compound; space group; method; remark; result; measured
RbVO2(SO4)·3H2O; P2_1, #4; DFT-r2SCAN; -; "electron Fröhlich parameter αe 10.8; Fröhlich α (holes) 15.2; effective longitudinal optical phonon frequency 57 meV"; -
Al2Ga2Mg; I4/mmm, #139; DFT-PBEsol; -; minimum optical phonon frequency ω_min at the Γ point (imaginary modes negative) 48.25 1/cm; -
langasite-type TaAl3Ca3Si2O14; -; DFT-r2SCAN; -; "per-atom electron population of the occupied O(2p) states 5.2; normalized first moment of the occupied O 2p projected density of states about the VBM -2.18 eV"; -
Pm-3m MgAg(111) on P4/nmm LaOF(101); -; r2SCAN+rVV10; -; "shortest interfacial contact distance 1.99 Å; interface dipole 0.811 eV"; -
TaGaO4; Pnc2, #30; DFT-r2SCAN; -; "u_rms(Ga) along a at 298 K 0.058 Å; root-mean-square displacement of gallium atoms along b at 298 K 0.068 Å; root-mean-square displacement of gallium along the c axis at 298 K 0.072 Å; u_rms(Ta) along a at 298 K 0.056 Å; root-mean-square displacement of tantalum atoms along b at 298 K 0.054 Å; root-mean-square displacement of tantalum along the c axis at 298 K 0.057 Å"; -
Fe3Pd; P4/mmm; DFT-r2SCAN; -; V/N 12.8 Å³/atom; Fe3Pd (Pm-3m): volume = 13.91 Å³/atom (diffraction)
hexagonal GaN(11-20) with a cubic antiperovskite K3OI(100) overlayer; -; r2SCAN+rVV10; -; "interface separation energy 1.69 J m⁻²; shortest interfacial contact distance 1.91 Å; interface dipole -3.99 eV"; -
Y3Mg3RhCuAl; P-6; DFT-r2SCAN; metallic, and in good metals electrons carry most of the heat; "Pugh's ratio B/G 2.36; longitudinal acoustic velocity 4.76 km/s; shear sound velocity 2.48 km/s; mean sound velocity vm 2.77 km/s; Debye temperature (ΘD) 295 K; minimum lattice thermal conductivity κ_min 0.69 W m-1 K-1"; -
rucklidgeite (PbBi2Te4); R-3m; Meep, on r2SCAN+rVV10 with the gap of HSE06; -; "ER of the wire-grid polarizer (WGP) at 193 nm 8.4 dB; WGP transmittance at 193 nm 23 %"; -
GaZnNi4Hf2; P-3m1, #164; DFT-r2SCAN; -; DOS at EF with SOC 0.64 per eV per atom; -
Sr2Te3O8; C2/c, #15; DFT-r2SCAN; -; specific heat cv at 298 K 0.378 J/g·K; -
In8Cu4Y; I4/mmm, #139; DFT-r2SCAN; -; electronic DOS at the Fermi energy 0.33 per eV per atom; -